Simulation summary

[r2SCAN+U] Ac₅W₂O₁₂ (P1, No. 1): atomic volume = 17.0 Å³/atom
[HSE06] Sc₂PN (P4/mmm, No. 123): atomic volume = 15.2 Å³/atom
[r2SCAN] Fe₄Co₅ (I4/mmm, No. 139): atomic volume = 11.4 Å³/atom
[r2SCAN] Sc₄Pt₂Zn (R3̄m, No. 166): atomic volume = 19.7 Å³/atom
[MACE-MPA-0 (machine-learned potential)] Mg₅CuNi₂O₈ (P4/mmm, No. 123): atomic volume = 9.6 Å³/atom
[r2SCAN+D3(BJ)] Na₃LaAc₂Te₆ (C2/m, No. 12): atomic volume = 35.5 Å³/atom
[r2SCAN] Ti₉In₃O₂ (C2/m, No. 12): atomic volume = 15.7 Å³/atom
[r2SCAN] ordered Hf₀.₅Ti₀.₅IrCuGa (P4̄m2, No. 115): atomic volume = 14.6 Å³/atom
[r2SCAN+rVV10] strontium gallium tantalate (Sr₂GaTaO₆) (I4/m, No. 87): atomic volume = 12.2 Å³/atom [expt.: volume 12.27 Å³/atom (298 K, diffraction)]
[r2SCAN] Sr₈Y (I4/mmm, No. 139): atomic volume = 52.9 Å³/atom
[WC] Fe₂AlSi (P4/mmm, No. 123): atomic volume = 10.9 Å³/atom
[r2SCAN+U] PbU3O8 (P-1): atomic volume = 13.8 Å³/atom
[r2SCAN] Y₂CuGe₄ (P1̄, No. 2): atomic volume = 19.7 Å³/atom
[r2SCAN+rVV10] C₁₂H₁₇KO (P2₁, No. 4): atomic volume = 9.3 Å³/atom
[r2SCAN] Nb₅V₂Mo₅ (C2/m, No. 12): atomic volume = 16.1 Å³/atom
[r2SCAN] V₂CuSn (P1̄, No. 2): atomic volume = 15.4 Å³/atom
[r2SCAN+rVV10] Mo(PO4)2 (P-3m1): atomic volume = 11.7 Å³/atom
[PBEsol] ZnWO4 (P2/c), +2.4% uniaxial strain along [001]: atomic volume = 11.0 Å³/atom [expt.: unstrained ZnWO4 (P2/c): volume 11.03 Å³/atom (diffraction)]
[PET-MAD-S 1.6 (machine-learned potential)] HfTeH₂ (R3m, No. 160): atomic volume = 14.1 Å³/atom
[r2SCAN+rVV10] K2PaI2Br4 (C2/m): atomic volume = 38.1 Å³/atom
[r2SCAN+rVV10] ZrAs2O5 (P21/c): atomic volume = 14.3 Å³/atom
[r2SCAN] La₁₀Si₈O₃ (P6/mmm, No. 191): atomic volume = 23.3 Å³/atom [expt.: volume 23.25 Å³/atom (298 K, diffraction)]
[r2SCAN] Fe₂Ge₃ (R3̄c, No. 167): atomic volume = 15.6 Å³/atom
[r2SCAN] Y3CuO6 (P-1): atomic volume = 12.9 Å³/atom